DFT (r2SCAN) gives V₂Fe₄ZnSn (space group P4/mmm, tetragonal) a crystallographic density Dx of 7.77 g cm⁻³, an energy above the lowest-energy combination of other phases of 142 meV per atom, a cohesive energy Ec of 4.05 eV/atom and a N(EF) of 0.42 per eV per atom.
DFT (r2SCAN) gives Fe₂In₂Cr₇S₁₆ (space group R3m, rhombohedral) a magnetic moment of 0.74 μB per atom.
r²SCAN with independent particles and r²SCAN's gap predicts that Ba₂RuH₆ (space group Fm3̄m, cubic) has an ion-clamped dielectric constant within the independent-particle approximation (IPA) of 4.62 and a polarization-dependent absorption edge shift of 0.00 eV.
DFT (r2SCAN) predicts that CaMnPb (space group P6̄2m, hexagonal) has a mean atomic volume of 25.5 Å3/atom.
r²SCAN+rVV10 gives C15 HfW₂ a mean atomic volume of 18.1 Å3/atom. In experiments on it, the volume is 18.08 Å³/atom (diffraction).
DFT (PBEsol) predicts that GaBNP (space group P3m1, trigonal) ((0001) biaxial strain, ε = +2.4%) has a calculated Eg (direct) of 0.326 eV.
hybrid DFT (HSE06) predicts that KTl₂Ag₃S₃ (space group P4/nmm, tetragonal) has a calculated direct gap Eg^dir of 1.52 eV.
MACE-MPA-0 (machine-learned potential) gives ScInN₂ (space group P3m1, trigonal) a mean atomic volume of 15.2 Å3/atom.
revPBE predicts that half-Heusler HfNiSn (ε_biax = +3.6% in the (001) plane, all other strains zero) has a calculated electronic band gap of 0.24 eV. Experiment gives HfNiSn (half-Heusler, F-43m) a band gap of 0.22 eV (approximate, undoped).
DFT (PBE) predicts that 6-nm TiN containing (Zr, F) co-doped Σ5(210) grain boundaries has a boundary energy σGB of 0.038 J m⁻².
DFT (PBE) predicts that LiTi₂Pd (space group Fm3̄m, cubic) has a crystallographic density Dx of 5.49 g cm⁻³, an energy above the lowest-energy combination of other phases of 247 meV per atom, a cohesive energy Ec of 4.06 eV/atom and a N(EF) of 1.40 per eV per atom.
r²SCAN, averaged at 300 K gives CaSnN₂ (space group Pna2₁, orthorhombic) a mean hole effective mass mh* of 1.76 m_e.
DFT (r2SCAN) gives CsRuBr₆ (space group F4̄3m, cubic) a mean atomic volume of 37.9 Å3/atom.
RPBE gives ScAlN₂ (space group P4/nmm, tetragonal) ((001) biaxial strain, ε = +2.4%) a mean atomic volume of 10.7 Å3/atom.
r²SCAN+rVV10 gives KCrTe2 (space group R-3m) a crystallographic density Dx of 4.95 g cm⁻³, an energy above the lowest-energy combination of other phases of -44 meV per atom and a cohesive energy Ec of 3.23 eV/atom.
vdW-DF-cx predicts that Mo₄SSe₇ (space group Pm, monoclinic) has a calculated Eg (direct) of 1.268 eV.